Calculated properties

When ScAlB4 [Pbam] is calculated with r2SCAN, the distance to the convex hull is 0.0 meV per atom, the cohesive energy per atom is 5.93 eV per atom, the N(E_F) is 0.16 per eV per atom, the Sommerfeld constant without mass enhancement is 2.22 mJ/(mol K²) and the calculated density is 3.41 g/cm^3.

We ran PET-OMAD-S (machine-learned potential) on CaAgSb [P63mc] and found that its absolute entropy at 298.15 K is 123.42 J/(mol K).

When TiNi15Si4 [P4/mmm] is calculated with r2SCAN, the distance to the convex hull is 5 meV per atom, the cohesive energy per atom is 5.10 eV per atom, the N(E_F) is 0.48 per eV per atom, the Sommerfeld constant without mass enhancement is 22.6 mJ/(mol K²) and the calculated density is 8.16 g/cm^3.

We ran r2SCAN on T2-MgAl2C2 [P-3m1] and found that its lowest zone-centre optic mode frequency (negative when imaginary) is 221.5 cm-1, its direction-averaged CLTE at 300 K is 8.767 10⁻⁶/K, its in-plane (⊥ c) coefficient of linear thermal expansion at 300 K is 5.240 10⁻⁶/K, its linear thermal expansion coefficient parallel to the c axis at 300 K is 15.82 10⁻⁶/K, its mean Gruneisen parameter ⟨γ⟩ (300 K) is 1.469 and its heat capacity at constant pressure (300 K) is 87.50 J/(mol K).

When ScHf2Co3 [P-3m1] is calculated with r2SCAN, the distance to the convex hull is 3 meV per atom, the cohesive energy per atom is 5.55 eV per atom, the N(E_F) is 0.40 per eV per atom, the Sommerfeld constant without mass enhancement is 5.70 mJ/(mol K²), the calculated density is 10.19 g/cm^3 and the formation energy with SOC is -0.404 eV per atom.

We ran r2SCAN on La3Al2 [Immm] and found that its distance to the convex hull is 10 meV per atom, its cohesive energy per atom is 4.17 eV per atom, its N(E_F) is 0.62 per eV per atom, its Sommerfeld constant without mass enhancement is 7.35 mJ/(mol K²) and its calculated density is 5.34 g/cm^3.

We ran r2SCAN on Co23B6 [Fm-3m] and found that its distance to the convex hull is 34 meV per atom, its cohesive energy per atom is 5.11 eV per atom, its N(E_F) is 0.78 per eV per atom, its Sommerfeld constant without mass enhancement is 53.7 mJ/(mol K²) and its calculated density is 8.45 g/cm^3.

When CsSmO2 [P63/mmc] is calculated with r2SCAN, the heat capacity at constant volume (50 K) is 27.6 J/(mol K), the heat capacity at constant volume (100 K) is 52.8 J/(mol K), the heat capacity at constant volume (200 K) is 79.2 J/(mol K), the heat capacity at constant volume (298 K) is 89.2 J/(mol K), the heat capacity at constant volume (600 K) is 96.8 J/(mol K) and the heat capacity at constant volume (1000 K) is 98.8 J/(mol K).

When WNi2Si2 [I4/mmm] is calculated with PBEsol+DMFT, the Sommerfeld parameter γ is 3.110 mJ/(mol K²).

We ran PBEsol+DMFT on HfTiGe [P4/nmm] and found that its Sommerfeld parameter γ is 6.840 mJ/(mol K²).

We ran r²SCAN+U on La2ZnMnO6 [P21/c] and found that its vibrational entropy S_vib at T = 50 K is 15 J/(mol K), its vibrational entropy S_vib at T = 100 K is 56 J/(mol K), its vibrational entropy S_vib at T = 200 K is 143 J/(mol K), its vibrational entropy S_vib at T = 298 K is 217 J/(mol K), its vibrational entropy S_vib at T = 600 K is 371 J/(mol K) and its vibrational entropy S_vib at T = 1000 K is 494 J/(mol K).

We ran r2SCAN on Hf2Pt9Sb [P4/mmm] and found that its distance to the convex hull is 45 meV per atom, its cohesive energy per atom is 6.35 eV per atom, its N(E_F) is 0.28 per eV per atom, its Sommerfeld constant without mass enhancement is 8.0 mJ/(mol K²), its calculated density is 18.97 g/cm^3 and its formation energy with SOC is -0.780 eV per atom.

We ran r²SCAN+rVV10 on Ba2HfTe2S2 [I4/mmm] and found that its heat capacity at constant volume (50 K) is 84.0 J/(mol K), its heat capacity at constant volume (100 K) is 132.3 J/(mol K), its heat capacity at constant volume (200 K) is 159.6 J/(mol K), its heat capacity at constant volume (298 K) is 167.3 J/(mol K), its heat capacity at constant volume (600 K) is 172.9 J/(mol K) and its heat capacity at constant volume (1000 K) is 173.6 J/(mol K).

We ran r²SCAN+rVV10 on La2GaP [Cmcm] and found that its distance to the convex hull is 15 meV per atom, its cohesive energy per atom is 5.00 eV per atom, its N(E_F) is 0.57 per eV per atom, its Sommerfeld constant without mass enhancement is 5.40 mJ/(mol K²) and its calculated density is 5.55 g/cm^3.

We ran PBEsol+DMFT on MgTiGa2 [P4/mmm] (-0.8% uniaxial strain along [001]) and found that its Sommerfeld parameter γ is 4.236 mJ/(mol K²).

We ran r²SCAN+rVV10 on Pd4AuTe8 [R-3m] and found that its distance to the convex hull is 97 meV per atom, its cohesive energy per atom is 3.43 eV per atom, its N(E_F) is 0.48 per eV per atom, its Sommerfeld constant without mass enhancement is 14.6 mJ/(mol K²), its calculated density is 7.91 g/cm^3 and its formation energy with SOC is -0.223 eV per atom.

We ran r2SCAN on MnRh5Pt6 [Immm] and found that its distance to the convex hull is 37 meV per atom, its cohesive energy per atom is 5.53 eV per atom, its N(E_F) is 1.17 per eV per atom, its Sommerfeld constant without mass enhancement is 33.2 mJ/(mol K²), its calculated density is 16.56 g/cm^3 and its formation energy with SOC is -0.155 eV per atom.

When half-Heusler HfCoSb is calculated with r2SCAN, the heat capacity at constant volume (50 K) is 18.0 J/(mol K), the heat capacity at constant volume (100 K) is 45.6 J/(mol K), the heat capacity at constant volume (200 K) is 65.1 J/(mol K), the heat capacity at constant volume (298 K) is 70.2 J/(mol K), the heat capacity at constant volume (600 K) is 73.5 J/(mol K) and the heat capacity at constant volume (1000 K) is 74.4 J/(mol K).

When Ca8Rh2Sn [C2/m] is calculated with r2SCAN, the distance to the convex hull is 71 meV per atom, the cohesive energy per atom is 3.16 eV per atom, the N(E_F) is 0.59 per eV per atom, the Sommerfeld constant without mass enhancement is 15.3 mJ/(mol K²), the calculated density is 3.25 g/cm^3 and the formation energy with SOC is -0.358 eV per atom.

When La3Au8Ge3 [C2/m] is calculated with r2SCAN, the distance to the convex hull is 38 meV per atom, the cohesive energy per atom is 4.28 eV per atom, the N(E_F) is 0.37 per eV per atom, the Sommerfeld constant without mass enhancement is 12.3 mJ/(mol K²), the calculated density is 12.3 g/cm^3 and the formation energy with SOC is -0.668 eV per atom.

When YB6 [Pm-3m] is calculated with r2SCAN, the heat capacity at constant volume (50 K) is 21.0 J/(mol K), the heat capacity at constant volume (100 K) is 33.6 J/(mol K), the heat capacity at constant volume (200 K) is 65.1 J/(mol K), the heat capacity at constant volume (298 K) is 94.5 J/(mol K), the heat capacity at constant volume (600 K) is 142.1 J/(mol K) and the heat capacity at constant volume (1000 K) is 161.0 J/(mol K).

When SrAg4Au2 [Cmmm] is calculated with r2SCAN, the distance to the convex hull is 39 meV per atom, the cohesive energy per atom is 3.17 eV per atom, the N(E_F) is 0.31 per eV per atom, the Sommerfeld constant without mass enhancement is 5.18 mJ/(mol K²), the calculated density is 10.29 g/cm^3 and the formation energy with SOC is -0.301 eV per atom.

When the (010) surface of Sc3CoCu2 [Cmmm] (6.7 Å film) is calculated with PBEsol+DMFT, the Sommerfeld parameter γ is 10.308 mJ/(mol K²).

We ran r²SCAN+rVV10 on glassy (SiO2)0.611(B2O3)0.257(P2O5)0.132 (remark: a learned potential made the glass) and found that its vibrational contribution to the entropy at 300 K is 1.68 k_B per atom and its ZPVE is 114 meV per atom.

When SrIrGa2 [R-3m] is calculated with r2SCAN, the distance to the convex hull is 31 meV per atom, the cohesive energy per atom is 4.27 eV per atom, the N(E_F) is 0.37 per eV per atom, the Sommerfeld constant without mass enhancement is 3.44 mJ/(mol K²), the calculated density is 7.97 g/cm^3 and the formation energy with SOC is -0.611 eV per atom.

We ran r²SCAN, quasi-harmonic to first order, at constant pressure, with the electrons' part, if any on Hf3AlB8 [P6/mmm] and found that its C_P (r²SCAN, T = 300 K) is 196 J/(mol K).

When V3Os5CuGe [R3m] (element: Ge) is calculated with r²SCAN, harmonic, at constant volume, the constant-volume heat capacity at 298 K (r2SCAN, harmonic approximation) is 232 J/(mol K).

When BaAu2F8 [I422] is calculated with r2SCAN, the vibrational entropy S_vib at T = 50 K is 63 J/(mol K), the vibrational entropy S_vib at T = 100 K is 140 J/(mol K), the vibrational entropy S_vib at T = 200 K is 260 J/(mol K), the vibrational entropy S_vib at T = 298 K is 348 J/(mol K), the vibrational entropy S_vib at T = 600 K is 522 J/(mol K) and the vibrational entropy S_vib at T = 1000 K is 659 J/(mol K).

We ran r2SCAN on SrRh3C [Pm-3m] and found that its distance to the convex hull is 59 meV per atom, its cohesive energy per atom is 5.25 eV per atom, its N(E_F) is 0.63 per eV per atom, its Sommerfeld constant without mass enhancement is 7.40 mJ/(mol K²) and its calculated density is 9.09 g/cm^3.

When rock-salt CsBr [Fm-3m] is calculated with r2SCAN, the direction-averaged CLTE at 300 K is 34.60 10⁻⁶/K, the mean Gruneisen parameter ⟨γ⟩ (300 K) is 1.509, the heat capacity at constant pressure (300 K) is 51.86 J/(mol K) and the absolute entropy at 298.15 K is 116.70 J/(mol K). As measured, CsBr (CsCl type, Pm-3m) has a Grüneisen parameter of 1.984 (single crystal, 298 K, ultrasonic pulse). As measured, CsBr (Pm-3m) has a heat capacity of 52.9 J/(mol K) (298 K) and a standard entropy of 27.1 cal/(mol K) (298.15 K). As measured, CsBr (cubic, Pm-3m) has a linear thermal expansion coefficient of 47 10⁻⁶/K (273 K).

We ran PET-OMAD-S (machine-learned potential) on Ta3Ru [Pm-3n] and found that its lowest zone-centre optic mode frequency (negative when imaginary) is 98.22 cm-1, its direction-averaged CLTE at 300 K is 5.452 10⁻⁶/K, its mean Gruneisen parameter ⟨γ⟩ (300 K) is 1.518, its heat capacity at constant pressure (300 K) is 96.60 J/(mol K) and its absolute entropy at 298.15 K is 146.64 J/(mol K).

When tetragonal zircon BiVO4 [I41/amd] is calculated with PBEsol, the lowest zone-centre optic mode frequency (negative when imaginary) is 71.01 cm-1, the direction-averaged CLTE at 300 K is 6.921 10⁻⁶/K, the in-plane (⊥ c) coefficient of linear thermal expansion at 300 K is 4.232 10⁻⁶/K, the linear thermal expansion coefficient parallel to the c axis at 300 K is 12.30 10⁻⁶/K, the mean Gruneisen parameter ⟨γ⟩ (300 K) is 1.087 and the heat capacity at constant pressure (300 K) is 117.18 J/(mol K). Experimentally, BiVO4 (monoclinic, C2/c) has a linear thermal expansion coefficient of 4.664 10⁻⁶/K (ceramic, 298 to 508 K, dilatometry).